First-principles data

Calculations on TaSn2 [Fddd, no. 70] with DFT-r2SCAN yield a net transport spin polarization along the majority-spin direction of 0.0 %, a smallest unscreened plasma frequency for any polarisation direction of 3.17 eV, a largest principal value of the plasma frequency tensor of 3.90 eV, a ρλ product of 19.2 10⁻¹⁶ Ω m², a minimum ρλ over the transport axes of 15.5 10⁻¹⁶ Ω m² and a ρ × λ (worst-case axis) of 24.4 10⁻¹⁶ Ω m². With DFT-r2SCAN, we obtain for CeY2O4Cl2 [I4/mmm, no. 139] a magnetic moment per atom of 0.00 Bohr magnetons per atom. With DFT-r2SCAN, we obtain for trimanganese silicide (Mn3Si) [Pm-3n, no. 223] (spin-restricted) a modulus of rigidity of 120 GPa and a modulus of elasticity of 316 GPa. With an optimally tuned hybrid, we obtain for LiSiBO4 [I-4] a theoretical Eg of 10.70 eV. With DFT-r2SCAN, we obtain for ThNi [Pnma, no. 62] a volume of 21.5 Å^3/atom. Measurements on it find a volume of 21.84 Å³/atom (diffraction). With DFT-PBEsol, we obtain for PbTaSe2 [P-6m2] an electrical resistivity of a square nanowire 8 nm wide at 300 K of 43.7 μΩ cm. Calculations on Tl2PbSe2 [R-3m, no. 166] with r2SCAN+rVV10 yield a heat of formation of -0.52 eV atom⁻¹. With DFT-HSE06, we obtain for Li4MnO4F [I-4] a theoretical Eg of 3.74 eV. With PBEsol, we obtain for 35 nm Si layer doped with 2.6×10²⁰ cm⁻³ P on a substrate doped with 2×10¹⁷ cm⁻³ B after annealing at 1250 °C for 0.0036 s a Rs of 159 Ω/sq and an active dopant concentration at zero depth of 25.2 10¹⁹ cm⁻³. Calculations on Cs2CuTaS4 [Fddd] with HSEsol yield a theoretical Eg of 3.33 eV. With MACE-MPA-0 (machine-learned potential), we obtain for TaN [P-62m] a heat of formation of -1.04 eV atom⁻¹. Experiment gives TaN (hexagonal) a formation enthalpy of -252.5 kJ/mol. With DFT-r2SCAN, we obtain for HfTiAs [I4/mmm, no. 139] a mass density of 9.67 g/cc, a cohesive energy of the solid of 5.63 eV atom⁻¹ and a total DOS at the Fermi energy of 0.436 per eV per atom. Calculations on KMnVO4 [Cmcm, no. 63] with r2SCAN+U yield a mass density of 3.12 g/cc. Calculations on NaPd3Sb2 [P6mm, no. 183] with isotropic Eliashberg theory in PBEsol yield an isotropic Eliashberg Tc of 1.1 K. Calculations on K3Nb3O6(BO3)2 [P31m, no. 157] with DFT-PBE yield a mass density of 3.70 g/cc, a formation energy with respect to competing phases of -14 meV per atom and a cohesive energy of the solid of 6.21 eV atom⁻¹. Calculations on ZrCoP [F-43m] with DFT-PBEsol yield a volume of 14.9 Å^3/atom. Calculations on delafossite CuInO2 [R-3m] with HSE03 yield a theoretical Eg of 1.44 eV. Calculations on PbBiO2F [P4/nmm] with optB86b-vdW yield a volume of 17.7 Å^3/atom. Calculations on VRu4Be3 [Im-3m, no. 229] with DFT-r2SCAN yield a magnetic moment per atom of 0.00 Bohr magnetons per atom. Calculations on LiCu2Si [Fm-3m] with PBEsol with the coupling to phonons yield a Sommerfeld coefficient of 2.66 mJ/(mol K²). With DFT-r2SCAN, we obtain for K3NpMo2O10 [P-1, no. 2] a mass density of 4.15 g/cc, a formation energy with respect to competing phases of -16 meV per atom and a cohesive energy of the solid of 5.43 eV atom⁻¹. With DFT-r2SCAN, we obtain for Cu2ZnO4 [I41/a, no. 88] a volume of 10.2 Å^3/atom. With r2SCAN+D4, we obtain for disilver oxalate (AgCO2) [C2/m, no. 12] a magnetic moment per atom of 0.00 Bohr magnetons per atom. Calculations on an isolated sheet of boron monophosphide (BP) [P-6m2, no. 187] (1 ML) with DFT (LDA) yield a cleaving energy of 0.17 J m-2.